First-principles data

TaAu2Cu (space group P4/mmm) by mBEEF => energy of formation -0.1 eV per atom
MnCdTlCl₅ (space group C2/c) by r²SCAN+U+rVV10 => mean electron mass 1.80 electron masses
CuEuSF (space group P4/nmm) by r²SCAN => nearest neighbours (Cu–S) 2.41 Å, nearest neighbours (Eu–F) 2.46 Å
V₂LiS₄ (space group F4̄3m) by r²SCAN+rVV10 => density 3.22 g/cm³, energy above competing phases 53 meV/atom, cohesive energy 4.60 eV/atom
amorphous 81HfO₂-10SiO₂-9ZrO₂ (mol%) by r²SCAN+rVV10 (remark: a learned potential made the glass) => electronic dielectric constant 4.23, static dielectric constant 18.3
K2(OH)Br (space group P21/m) by r²SCAN => rms displacement along one axis at 298 K (K) 0.157 Å, rms displacement along one axis at 298 K (O) 0.154 Å, rms displacement along one axis at 298 K (H) 0.216 Å, rms displacement along one axis at 298 K (Br) 0.160 Å
InAuSe₂ (space group P4₂/m) by r²SCAN+rVV10 shifted to the HSE06 gap => refractive index at long wavelengths 2.47, electronic permittivity 6.10, refractive index at 589 nm 2.64, birefringence at long wavelengths 0.013, birefringence at 589 nm 0.033, Abbe number 11
CsTlFeBr4 (space group P21/m) by r²SCAN+U+rVV10 shifted to the HSE06 gap => refractive index at 589 nm (along b) 1.92, refractive index at 589 nm (at 39° from a) 1.94, refractive index at 589 nm (at 17° from c) 1.97
AgRh₂Zr (space group P4/mmm) by r²SCAN => resistivity times mean free path along worst axis 17.7 ×10⁻¹⁶ Ω m²
Zn₄CsAs₃ (space group P4/mmm) by r²SCAN => nearest neighbours (Zn–As) 2.49 Å, nearest neighbours (Cs–As) 3.78 Å
Pd₁₂MnMg₃ (space group P4/mmm) by r²SCAN => net moment 0.3 μB per atom
Ca₂BaGe₃O₉ (space group P1̄) by r²SCAN => electronic permittivity 3.15, ionic permittivity 7.92, refractive index 1.77, birefringence 0.031, reflectance below the gap 0.078, electronic polarisability 21.4 Å³ per formula unit
SnInAs (space group Imm2) by r²SCAN+rVV10 => shear modulus 27 GPa, Young's modulus 68 GPa
ordered Sn₀.₈Ge₀.₂Te (space group I4) by HSE06+SOC => undoped Seebeck coefficient (a, 300 K) 139 μV/K, undoped Seebeck coefficient (a, 600 K) 121 μV/K, undoped Seebeck coefficient (a, 900 K) 89 μV/K, undoped Seebeck coefficient (c, 300 K) -22 μV/K, undoped Seebeck coefficient (c, 600 K) 15 μV/K, undoped Seebeck coefficient (c, 900 K) 28 μV/K
BaSiP₂O₈ (space group C2/m), -3% uniaxial strain parallel to [010] by GGA-PBEsol => lowest optical phonon at the zone centre (negative if imaginary) 52.43 cm⁻¹, mean electronic relative permittivity 2.892, long-wavelength refractive index (mean over directions) 1.701
C₃₀H₁₀Eu₄O₂₆ (space group P1̄) by r²SCAN+rVV10 => energy of formation -1.1 eV per atom
Mg2CdS3 (space group P-3m1), ion: Mn2+ by a hybrid's calculation of manganese's light (HSE06 ΔSCF on r²SCAN+U's structure, scaled to measurement) => energy of Mn²⁺'s emission 1.9 eV
Co3Sn2S2 (space group R-3m) by r²SCAN => interband ε2 (0.5 eV) 27, interband ε2 (0.75 eV) 11, interband ε2 (1 eV) 14, interband ε2 (1.25 eV) 22, interband ε2 (1.5 eV) 23, interband ε2 (2 eV) 15
baddeleyite-type hafnium dioxide, defect pair of Y substituting for Hf and Ta substituting for Hf by r²SCAN => binding energy (positive if they attract) (Ta_Hf(+1) + Y_Hf(-1) → Ta_Hf–Y_Hf(0)) 0.30 eV, binding energy (positive if they attract) (Ta_Hf(0) + Y_Hf(-1) → Ta_Hf–Y_Hf(-1)) 0.09 eV, binding energy (positive if they attract) (Ta_Hf(-1) + Y_Hf(-1) → Ta_Hf–Y_Hf(-2)) -0.11 eV
AgMoFr₂Br₆ (space group Fm3̄m) by optB88-vdW => calculated band gap 0.5 eV
Cs2GaH4F (space group P4/mmm) by r²SCAN => volume 20 Å³ per atom
RbLi2BrCl2 (space group Immm), +1.6% uniaxial strain along [010] by HSE => mean electron mass 0.40 electron masses
Al₂AuAgO₄ (space group P6̄m2) by r²SCAN (remark: signs depend on the cell's orientation) => Pockels coefficient (r22) -0.11 pm/V
AuSrBa₂ (space group Amm2) by MACE-MPA-0 (machine-learned potential) => shear modulus (Hill average) 7.23 GPa, Young's modulus (Hill average) 18.71 GPa, Poisson's ratio (Hill average) 0.294, longitudinal speed of sound in a polycrystal 2.262 km/s, transverse speed of sound in a polycrystal 1.222 km/s, elastic Debye temperature 111.8 K